First-principles data

compound; space group; case; functional; volume [Å³ per atom]; experimental value
Co2PtCu2; #65; -; r²SCAN; 12.1; -
ordered Sn0.375Ge0.625; #215; -; r²SCAN; 27.3; -
CrVO2Br2; Pmm2; -; r2SCAN+U+rVV10; 17.7; -
NaO4Cl; #121; -; MACE-MPA-0 (machine-learned potential); 14.4; NaO4Cl (Cmcm): volume 13.58 Å³/atom (diffraction)
CaRu2GaC; Cmcm; -; r²SCAN; 15.8; -
CaCo2Ga3; Cmcm; -; r²SCAN; 16.4; -
ZrPtSe2Te2; #156; +0.75% uniaxial strain parallel to [11-20]; rVV10; 26.6; -
W2Mo2Fe3; P6/mmm; -; r²SCAN; 13.7; -
Cs2TiF2I4; #12; -; GGA-PBEsol; 37.4; -
Ag2CdSnSe2S2; Pm; -; GGA-PBEsol; 25.5; -
Au2SnSb; #123; -1.6% uniaxial strain parallel to [110]; revTPSS; 22.4; -
ordered Pa2Se0.5S0.5; #129; -; r2SCAN+D4; 23.6; -